{"formula": "LaY₃Se₄", "sg": "R3̄m", "xc": "r2SCAN", "electrical resistivity at 300 K [μΩ-cm]": 35.4}
{"formula": "Sr₂NiCuSb₂", "sg": "P6̄m2", "xc": "r2SCAN", "electrical resistivity at 300 K [μΩ-cm]": 24.0}
{"formula": "CoNiB₂", "sg": "Amm2", "case": "pressure: 8 GPa", "xc": "r2SCAN", "electrical resistivity at 300 K [μΩ-cm]": 13.6}
{"formula": "TiNbMo", "sg": "P3m1", "xc": "r2SCAN", "electrical resistivity at 300 K [μΩ-cm]": 30.0}
{"formula": "Nb2AlB6", "sg": "P6/mmm", "xc": "r2SCAN", "electrical resistivity at 300 K [μΩ-cm]": 17.1}
{"formula": "Ca2Ni2Rh", "sg": "Immm", "xc": "r2SCAN", "electrical resistivity at 300 K [μΩ-cm]": 14.0}
{"formula": "BaPdZn₂", "sg": "R3̄m", "xc": "r2SCAN", "electrical resistivity at 300 K [μΩ-cm]": 31.4}
{"formula": "Mg2PtAg", "sg": "Fm-3m", "xc": "PBEsol+SOC", "electrical resistivity at 300 K [μΩ-cm]": 5.5}
{"formula": "Ti₂AlC", "sg": "R3m", "xc": "r2SCAN", "electrical resistivity at 300 K [μΩ-cm]": 14.0, "measured": "Ti2AlC (P63/mmc): resistivity 23 μΩ cm (300 K)"}
{"formula": "SrHfCu₄Al₂", "sg": "P6̄m2", "xc": "r2SCAN", "electrical resistivity at 300 K [μΩ-cm]": 26.1}
{"formula": "face-centered cubic Rh", "xc": "r2SCAN", "electrical resistivity at 300 K [μΩ-cm]": 4.6, "measured": "resistivity 4.33 μΩ cm (polycrystal, 273 K, wrought metal)"}
{"formula": "Ni₅Pt", "sg": "Cmmm", "xc": "PBEsol", "electrical resistivity at 300 K [μΩ-cm]": 3.4}
{"formula": "Y₃IrNi₂Al₃", "sg": "P6̄2m", "xc": "PBEsol", "electrical resistivity at 300 K [μΩ-cm]": 55.7}
{"formula": "Ti₃AlC₄", "sg": "Pm3̄m", "xc": "r2SCAN", "electrical resistivity at 300 K [μΩ-cm]": 17.0}
{"formula": "Rh₆Sn₅B₂", "sg": "P6̄2m", "xc": "r2SCAN", "electrical resistivity at 300 K [μΩ-cm]": 20.0}
{"formula": "Mo₂CoB₂", "sg": "Immm", "xc": "r2SCAN", "electrical resistivity at 300 K [μΩ-cm]": 20.0}
{"formula": "HfCuGeSi", "sg": "P4/nmm", "xc": "PBEsol", "electrical resistivity at 300 K [μΩ-cm]": 19.0}
{"formula": "Sc6Ga2O", "sg": "Fm-3m", "case": "on the lattice of Sc6Al2O", "xc": "PBEsol", "electrical resistivity at 300 K [μΩ-cm]": 60.3}
{"formula": "BaSrAlGe", "sg": "Amm2", "xc": "PBEsol", "remark": "doubtful", "electrical resistivity at 300 K [μΩ-cm]": 111.2}
{"formula": "C40 NbSi₂", "sg": "P6₄22", "xc": "PBEsol", "electrical resistivity at 300 K [μΩ-cm]": 32.3, "measured": "resistivity 50 μΩ cm"}
{"formula": "Sr₂Cd₂SiGe", "sg": "P4mm", "case": "keeping the Sr₂Mg₂SiGe lattice", "xc": "PBEsol", "remark": "doubtful", "electrical resistivity at 300 K [μΩ-cm]": 72.4}
{"formula": "PtIrNi₂Al₄", "sg": "Pmm2", "xc": "PBEsol", "electrical resistivity at 300 K [μΩ-cm]": 12.0}
{"formula": "Al", "sg": "Fm-3m", "case": "+2.25% shear strain between [001] and [110]", "xc": "r2SCAN", "electrical resistivity at 300 K [μΩ-cm]": 2.2, "measured": "unstrained Al (fcc, Fm-3m): resistivity 2.7 μΩ cm (298 K)"}
{"formula": "V4GaAlN2", "sg": "P-6m2", "xc": "PBEsol", "electrical resistivity at 300 K [μΩ-cm]": 26.5}
{"formula": "Li₇In₂", "sg": "P3̄m1", "xc": "r2SCAN", "electrical resistivity at 300 K [μΩ-cm]": 21.7}
{"formula": "IrRhSn₄", "sg": "P4/mmm", "xc": "r2SCAN", "electrical resistivity at 300 K [μΩ-cm]": 16.2}
{"formula": "LaTiSi₃", "sg": "P6₃/mmc", "xc": "PBEsol", "electrical resistivity at 300 K [μΩ-cm]": 26.1}
{"formula": "full-Heusler ScPd₂Sn", "xc": "PBEsol+SOC", "electrical resistivity at 300 K [μΩ-cm]": 54.0, "measured": "resistivity 86.38 μΩ cm (polycrystal, 300 K, ac van der Pauw four-probe)"}
{"formula": "HoCo3Cu2", "sg": "P6/mmm", "xc": "PBEsol", "electrical resistivity at 300 K [μΩ-cm]": 31.0}
{"formula": "Zr2MoAu", "sg": "P4/mmm", "xc": "r2SCAN", "electrical resistivity at 300 K [μΩ-cm]": 27.9}
{"formula": "HfTi₂N₃", "sg": "Immm", "xc": "r2SCAN", "electrical resistivity at 300 K [μΩ-cm]": 23.0}
{"formula": "WTi₂C₂Si", "sg": "P6₃/mmc", "xc": "PBEsol", "electrical resistivity at 300 K [μΩ-cm]": 24.8}